{"compound": "β′-ZnAg", "method": "r2SCAN", "volume [Å³ per atom]": 15.5, "experimental value": "volume = 15.72 Å³/atom (diffraction)"}